Simulation summary

At the GGA-PBEsol level, Ca2FeO3Cl in #129 (+2% (001) biaxial strain) shows a cell volume per atom of 14.2 Å³/atom. In experiments on unstrained Ca2FeO3Cl (P4/nmm), the volume is 14.44 Å³/atom (diffraction).
According to r²SCAN+rVV10, Sr5Sb3 in #193 has a formation enthalpy of -1.22 eV atom⁻¹.
At the HSE06 + spin-orbit coupling level, holes in NaBr·2H2O in P21/c (remark: The holes are so heavy that they may hop rather than move in bands, which the calculation assumes) shows a Seebeck coefficient α for a doping density of 1e+18/cm³ at room temperature of 739 μV/K, a Seebeck coefficient α for a doping density of 1e+19/cm³ at room temperature of 540 μV/K, a Seebeck coefficient α for a doping density of 1e+20/cm³ at room temperature of 342 μV/K and a Seebeck coefficient α for a doping density of 1e+21/cm³ at room temperature of 146 μV/K.
According to GGA-PBEsol, BaPdSnSi2 in #107 (sheared by +4.5% between the [001] and [110] axes) has a lowest q = 0 optical phonon frequency ν_opt (minus sign if imaginary) of 83.89 1/cm.
At the r²SCAN+U level, Li3Cr4O8 in R-3m shows a nearest-neighbour bond length d(Cr–O) of 1.92 angstrom and a nearest-neighbour bond length d(Li–O) of 2.13 angstrom.
According to r²SCAN+rVV10, Sr3AsP2 in #189 has a B_0 of 48 GPa.
At the r²SCAN+rVV10 level, MgGaAlTe4 in #82 (at 600 kelvin) shows a cubic anharmonicity of the forces at classical thermal amplitudes as a percentage of the harmonic term of 27, a Γ_4ph as a percentage of Γ_total for heat-carrying phonons of 15 and a Wigner coherence term as a percentage of total κ_L of 3.
At the r²SCAN+rVV10 with HSE06 band edges level, antisite sulfur on the selenium sublattice (S_{Se}) in As2SeS2 in #14 (at the allowed chemical potentials that minimize its formation energy) shows a charge-state +2 formation energy (E_F at the VB maximum) of 0.39 eV and a charge-state 0 formation energy (E_F at the VB maximum) of 0.05 eV.
At the r²SCAN level, BaSrPb2O6 in #26 shows an energy above hull (E_hull) of 9 meV atom⁻¹, a cohesive energy of the solid of 4.57 eV atom⁻¹, a crystallographic density D_x of 7.97 g/cc and a formation energy with SOC of -1.865 eV atom⁻¹.
At the r²SCAN level, MgCoSnO4 in #74 shows a formation enthalpy of -1.96 eV atom⁻¹.
According to r²SCAN+rVV10, V3Cr5 in #123 has a computed energy gap of 0.00 eV.
At the r²SCAN level, Zn5SeS4 in I-4m2 shows a B_0 of 76 GPa.
According to r²SCAN+U shifted to the HSE06 gap, Na3NiSc2O6 in #12 has a refractive index (589 nm, 30° from c) of 1.97, a refractive index at 589 nm in a direction 6° from the b axis of 2.18 and an index of refraction at 13° to the a-axis for a wavelength of 589 nm of 2.36.
At the r²SCAN level, Au3Al2RhS6 in #12 shows a CBM effective mass of 0.47 mₑ.
At the r²SCAN+D3(BJ) level, LiC2S2 in C2/m shows a computed lowest direct band-gap energy E_dir of 1.593 eV.
At the r²SCAN+rVV10 level, ML PdSe2 on a HfN(100) electrode (remark: the sheet didn't stay whole) shows an unrelaxed interfacial cleavage energy of 3.939 J/m^2, an interfacial spacing of 2.624 angstrom, a contact work function of 2.247 eV and a vacuum level shift on adding the 2D layer of 2.856 eV.
According to r²SCAN, VRuGe in #164 has a ρλ along the worst axis of 14.1 ×10⁻¹⁶ Ω m² and a transport spin polarisation of -14 %.
According to the Bethe-Salpeter equation (on r²SCAN's bands), Rb3Tl4Br7 in #65 has an E_b^BSE (lowest singlet exciton) of 0.271 eV, a first bright exciton energy above S_1 of 12 meV and an energy of the first non-dark singlet exciton relative to the lowest singlet of 0.000 meV.
At the r²SCAN level, Au7In2Ge2 in #12 shows a C_abs/V of a small sphere in water (400–700 nm) of 12 μm²/μm³ and a C_abs/V of a small sphere in water (700–1350 nm) of 2.9 μm²/μm³.
At the r²SCAN level, ScAs3O9 in #9 shows a second-order elastic constant C46 of 1.1 GPa.
At the r²SCAN+rVV10 level, amorphous Zn0.63Sn0.26In0.11O1.32 (remark: a learned potential made the glass) shows a Cahill–Pohl κ_min at room temperature of 0.94 W/mK, a high-temperature limit of the Cahill-Pohl minimum thermal conductivity of 1.1 W/mK, a compressional wave velocity of 5.10 km s⁻¹ and a transverse speed of sound of 2.54 km s⁻¹.
At the r²SCAN+rVV10 level, TlP15 in #2 shows a mean Bader atomic volume of thallium of 30.5 Å3 and a mean Bader atomic volume of phosphorus of 22.0 Å3.
At the r²SCAN+U level, V2Si2O7 in #227 shows a mean Bader atomic volume of vanadium of 8.2 Å3, a mean Bader atomic volume of silicon of 2.4 Å3 and a mean Bader atomic volume of oxygen of 10.5 Å3.
According to rVV10, InGa7Se6S2 in #156 (P = 2 GPa) has a lowest q = 0 optical phonon frequency ν_opt (minus sign if imaginary) of 17.26 1/cm.